Simulation summary

CuAu-ordered AlGaN2 (space group P-4m2, #115) by DFT-PBEsol → volume 11 Å^3/atom
orthorhombic Ba2Zn4Ga3Ge (space group C222, #21), aluminum atom occupying a gallium lattice site (5-fold site), 1 of 9 replaced by DFT (r2SCAN) → cell length a 6.325 Å, b 6.339 Å, unit cell dimension c 10.96 Å, avg. dopant–NN distance (5 neighbors) 2.662 Å, ΔV/V (per-atom volumes) 0.324 %
cubic Laves phase ZrCo2 by r²SCAN+rVV10 → cell length a 6.922 Å; vs measured: a = 6.933 Å (diffraction)
trigonal Ba3Mn2FeO9 (space group P3m1, #156), (0001)-plane biaxial strain: -1.5% by BEEF-vdW → net magnetization 0.3 μ_B/atom
rhombohedral LiMgH3 (space group R3c, #161), applied [11-20]–[1-100] shear of +0.75% by DFT (r2SCAN) → lowest zone-center optical phonon frequency (negative if imaginary) 202.7 cm-1, orientationally averaged electronic relative permittivity εr,∞ 3.605, static refractive index n(0) averaged over directions 1.899
hexagonal Sc3Zr2Sb3 (space group P6_3/mcm, #193) by DFT (r2SCAN) → 3d-projected local density of states at the Fermi level per eV per scandium atom 0.58, 4d-projected local density of states at the Fermi level per eV per zirconium atom 0.89, 5s-projected local density of states at the Fermi level per eV per antimony atom 0.008, 5p-projected local density of states at the Fermi level per eV per antimony atom 0.080
melilite-type Ca2CoSi2O7 by r²SCAN+U and HSE06 → band center of the strongest IR absorption 909 cm-1, IR intensity of the most intense mode 1530 km/mol, infrared intensity sum 7330 km/mol, largest ωLO among the polar modes 1090 cm-1
rhombohedral K4Sc3GaO8 (space group R-3m, #166) by DFT (r2SCAN) → calculated bandgap 3.9 eV
rhombohedral Ni3Se8 (space group R-3, #148) by DFT (r2SCAN) → Bader volume averaged over Ni sites 11.3 Å³, Bader volume averaged over Se sites 22.4 Å³
rhombohedral Ca2Cu15Zn2 (space group R-3m, #166) by DFT (r2SCAN) → formation enthalpy -0.1 eV per atom
orthorhombic Mg2Hg7Se2S7 (space group Imm2, #44) by r²SCAN+rVV10 → volume 26 Å^3/atom
W3Au/a-Al2O3 by r²SCAN with HSE06 band edges (remark: a learned potential made the glass; doubtful) → Schottky barrier height for holes 3.90 eV
monoclinic Cu2(PO4)(OH) (space group P2_1/c, #14) by DFT (r2SCAN) → net magnetization 0.0 μ_B/atom
hexagonal Ni2PTe2 (space group P6_3/mmc, #194) by r²SCAN+rVV10 → N(EF) including spin-orbit coupling 0.51 per eV per atom
trigonal Mg2Ga2S3Te2 (space group P-3m1, #164) by PBEsol+D3 → hole effective mass mh* harmonically averaged over directions 0.271 m0
monoclinic (NH4)3Ga2(PO4)3 (110) (space group C2/c, #15), HO-terminated, with HO and N2H2P beneath, from the bulk band edges by hybrid DFT (HSE06) → surface EA 1.3 eV